DFT results

MnTeS [No. 216] by r²SCAN -> electric field gradient (EFG) V<sub>zz</sub> at sulfur nuclei -2.47 ×10²¹ V/m², η<sub>Q</sub>(S) 0.05, magnitude of the S quadrupole coupling constant 4.15 MHz, highest ν<sub>NQR</sub>(S) 2.07 MHz
Sr<sub>4</sub>Bi<sub>2</sub>O [No. 139] by r2SCAN with spin–orbit coupling (remark: The undoped crystal's own electrons and holes change the coefficient by 10 μV/K or more up to 10¹⁸ per cm³ at 900 K, and the second set's often at heavier doping and lower temperature too. Those values hang on the gap, and on giving electrons and holes the same relaxation time. r2SCAN usually makes a gap too narrow. HSE06 gives these bands a gap of 0.86 eV) -> Seebeck coefficient at zero doping and T = 600 K -79 μV/K, Seebeck coefficient at zero doping and T = 900 K -50 μV/K
Rb2Li2ZnCdSe4 [C222] by AM05 (remark: doubtful: it includes the strain energy of another functional's geometry) -> E<sub>f</sub> -1.0 eV per atom
YFe<sub>3</sub>Ge<sub>2</sub> [No. 194] by r²SCAN -> (ρλ)_max (worst transport axis) 42.7 ×10⁻¹⁶ Ω m²
CoNiCuSn<sub>2</sub> [No. 156], at the lattice parameters of CoNiCuAl<sub>2</sub> by HSE06 -> minimum optical phonon frequency ω<sub>min</sub> at the Γ point (imaginary modes negative) 142.4 cm^-1
Sr<sub>3</sub>La<sub>4</sub>O<sub>9</sub> [No. 9], mobile holes (h⁺) by r2SCAN with spin–orbit coupling -> thermopower S with 1e+18 carriers/cm³ at 600 K 772 μV/K, thermopower S with 1e+19 carriers/cm³ at 600 K 573 μV/K, thermopower S with 1e+20 carriers/cm³ at 600 K 375 μV/K, thermopower S with 1e+21 carriers/cm³ at 600 K 180 μV/K
CaLa<sub>2</sub>S<sub>2</sub>F<sub>4</sub> [No. 139] by r²SCAN -> shear modulus μ 47.8 GPa, Young's modulus 123 GPa, Poisson's ratio ν 0.28, density ρ 4.90 g/cm^3, bulk modulus (K) 94.8 GPa, universal anisotropy index A^U 0.10
Ca<sub>2</sub>Rh<sub>3</sub>Ge [No. 166] by PBEsol with the coupling to phonons -> Sommerfeld coefficient 9.61 mJ/(mol K²)
PbTiO<sub>3</sub> [No. 38] by r2SCAN+rVV10 -> volume per atom 12 Å^3/atom [measured: PbTiO3 (P4mm): volume 12.63 Å³/atom (diffraction)]
Pd<sub>2</sub>Au<sub>5</sub>AgHg [No. 2], ordered P-1 structure with 100% unlike-atom pairs by PET-MAD-S 1.6 (machine-learned potential) -> G<sub>VRH</sub> 25.24 GPa, Young's modulus (Voigt–Reuss–Hill average) 70.62 GPa, frequency of the highest optical mode at Γ in the computed cell 157.2 cm^-1, relative energy E<sub>rel</sub> (reference: Cm ordering) -0.206 meV atom⁻¹, isotropic Poisson ratio (VRH) 0.399, polycrystalline longitudinal elastic wave velocity v<sub>l</sub> 3.070 km/s
NbAgZn6 [P4/mmm] by r²SCAN -> shortest Ag–Zn distance 2.70 Å, smallest zinc–zinc separation d<sub>min</sub> 2.70 Å, shortest Nb–Zn distance 2.73 Å
Ba2Sr6IrPt [Fm-3m] by r²SCAN -> shear modulus μ 12.9 GPa, Young's modulus 32.6 GPa, Poisson's ratio ν 0.26, density ρ 4.44 g/cm^3, bulk modulus (K) 22.8 GPa, universal anisotropy index A^U 0.31